First-principles data

* ZrSiS (P4/nmm, no. 129): r²SCAN compression modulus 133 GPa [measured: bulk modulus = 141 GPa (tetragonal PbFCl-type, high-pressure synchrotron XRD)]
* FeCo2Al8 (Immm, no. 71): EAM (force field) (remark: not the ground state; doubtful: it relaxed to a cell whose proportions differ from the given one's by over 8%) compression modulus 89 GPa
* Cs3BiO (P31): r²SCAN+rVV10 compression modulus 13 GPa
* ScPdGe (P-62m, no. 189): r²SCAN compression modulus 132 GPa
* ScRuSi2 (Pnma, no. 62): r²SCAN compression modulus 137 GPa
* Ti5TaRu6 (Immm, no. 71): r²SCAN compression modulus 238 GPa
* CuAl2O4 (P4_2/mcm, no. 132): r²SCAN+U compression modulus 135 GPa
* Pd5SnPb (P4/mmm, no. 123): PET-OMAD-S (machine-learned potential) compression modulus 138 GPa
* beta′-As2Te3 (P2_1/m, no. 11): r²SCAN+D4 compression modulus 24 GPa [measured: As2Te3 (C2/m): bulk modulus = 24 GPa (powder, high-pressure X-ray diffraction)]
* YSc2ZrAs4 (P2/m): r²SCAN compression modulus 97 GPa
* C10H12MnN2O6 (C2/c, no. 15): r²SCAN+rVV10 compression modulus 26 GPa
* TaMn2Co3 (Cmmm): GGA-PBEsol compression modulus 208 GPa
* Sr4GeAs4 (P4_2/nmc, no. 137): r²SCAN+rVV10 compression modulus 47 GPa
* PoO2 (Fm-3m, no. 225): r²SCAN compression modulus 185 GPa
* Sr3Ga2GeSi (Imm2, no. 44): r²SCAN compression modulus 46 GPa
* Zr2TiSe6 (C2/m, no. 12): r²SCAN+rVV10 compression modulus 35 GPa